Calculated properties

r2SCAN run on Ti-Mn compound Ti₂Mn (Cmcm) finished: ρλ product along the least favorable axis = 43.1 ×10⁻¹⁶ Ω m²
r2SCAN run on TiCuGaAl (Pmmm) (remark: without LO-TO splitting) finished: top zone-centre optical mode = 370 cm^-1
r²SCAN+D4 run on AsTeSe₂ (P1) finished: compression modulus = 8 GPa
r2SCAN run on Y-Ir compound Y₅Ir (C2/m) finished: elastic stiffness C46 = -5.7 GPa
Boltzmann equation in PET-MAD, on a structure that the potential relaxed and DFT didn't run on lanthanum magnesium tantalum nitride LaMg₂TaN₄ (P3₁21), temperature: 300 finished: relative weight of the Wigner coherence term in κ_lat at 300 K (BTE with an ML interatomic potential) = 15.68 %, four-phonon scattering fraction for heat-carrying phonons at 300 K (BTE, MLIP) = 6.2 %, cutoff MFP giving half of the total lattice thermal conductivity at 300 K by the BTE with a machine-learned force field = 38.1 nm, lattice thermal conductivity along the a axis at 300 K from the Boltzmann transport equation with a machine learning interatomic potential = 2.51 W/(m K), κ_lat along the b axis at 300 K from the phonon Boltzmann equation with a machine-learned potential = 2.51 W/(m K), c-axis lattice thermal conductivity at 300 K from the Boltzmann transport equation with a machine-learned potential = 3.08 W/(m K)
r2SCAN run on NiCaSiN (P4/nmm) finished: magnitude of e²qQ/h at the N site = 0.352 MHz, highest nuclear quadrupole resonance frequency of nitrogen = 0.264 MHz
PBEsol run on gold gallium selenide AuGaSe₂ (C2) finished: θD from elastic constants = 161.0 K
PBEsol+DMFT run on Mn-Co-Ni-Pd compound Mn₈Co₁₀NiPd (I4/mmm), P = 7.5 GPa finished: largest local d moment surviving at long times in the paramagnet = 2.983 Bohr magnetons, max. d-shell μ_inst = 3.281 Bohr magnetons
r2SCAN run on Sr-La-Zn compound Sr₂LaZn₉ (R3̄m) finished: compression modulus = 57 GPa
r²SCAN+rVV10 run on nickel vanadium sulfide NiV₂S₆ (C2/m) finished: avg. Bader charge (Ni) = 0.51 e, avg. Bader charge (V) = 1.58 e, avg. Bader charge (S) = -0.61 e
MACE-MPA-0 (machine-learned potential) run on AlSrB₂O₆ (R3̄), P = 6 GPa (remark: doubtful: it relaxed to a cell whose proportions differ from the given one's by over 8%) finished: V/N = 11 Å³ per atom
r2SCAN run on magnesium ruthenium arsenide MgRuAs (Pnma) finished: shortest Ru–As distance = 2.43 angstrom, shortest Mg–As distance = 2.79 angstrom
r2SCAN run on Ta-Rh-Au compound TaRhAu₂ (Pmma) finished: unscreened intraband plasma energy = 3.49 eV, minimum unscreened ħω_p over polarizations = 1.46 eV, lowest bulk plasmon energy = 11.71 eV, absorptance averaged over the solar spectrum in the opaque limit = 42 %, fraction of daylight transmitted by a 10-nm-thick film = 19 %, hyperbolic window width = 0.00 eV
PBEsol+D3(BJ) run on LaSO (Cmce) finished: theoretical Eg (direct) = 1.882 eV
r2SCAN run on La-Rh-Sn compound LaRh₂Sn₂ (I4/mmm) finished: shortest Rh–Sn distance = 2.60 angstrom, shortest La–Sn distance = 3.46 angstrom
HSE06 run on Co-Pd compound CoPd₃ (P4/mmm), -1% isotropic strain within the (001) plane finished: theoretical band gap = 0.0 eV
r2SCAN run on AgIn2GaSn (P4/nmm), 119Sn Mössbauer spectrum finished: Sn IS vs. CaSnO₃ or SnO₂ = 2.63 mm/s, Mössbauer quadrupole splitting of tin = -0.17 mm/s, tin electric field gradient (Vzz) = 2.04 ×10²¹ V/m², EFG asymmetry parameter η at the Sn site = 0.00
r2SCAN run on (011̄2) Sn₂Na₄Ge₃O₁₂ surface (R3̄c), a different cut (remark: may be polar) finished: surface energy per unit area = 1.1 J m⁻²
r²SCAN+rVV10 run on C6H8N4O2 (P21/c) finished: V/N = 8 Å³ per atom; vs expt.: volume = 8.21 Å³/atom (100 K, diffraction)
r2SCAN run on NbAl2 (Cmmm) finished: niobium electric field gradient (Vzz) = -4.18 ×10²¹ V/m², EFG asymmetry parameter η at the Nb site = 0.11, magnitude of e²qQ/h at the Nb site = 32.3 MHz, highest nuclear quadrupole resonance frequency of niobium = 5.39 MHz
r²SCAN+D3(BJ) run on Hf2Ta2Se7Te (Pm), neutral Se vacancy (site 3 of 7), 24-atom cell, from the pure elements finished: defect formation energy = 2.4 eV
HSE12s run on W-Mo-Ru compound WMoRu₂ (P4/mmm) finished: DOS near EF (about ±0.2 eV) = 0.788 states/eV per atom, average band velocity magnitude at EF = 7.322 10⁵ m/s
r2SCAN run on vanadium dioxyfluoride (Cc), at T = 300 K finished: frequency at 50% cumulative lattice thermal conductivity for 100 nm grains = 113 cm^-1, frequency at 90% cumulative lattice thermal conductivity for 100 nm grains = 497 cm^-1
CHGNet 0.3.0 (machine-learned potential) run on strontium zinc cadmium fluoride SrZnCdF₆ (P312), +1% isotropic strain within the (0001) plane finished: V/N = 16 Å³ per atom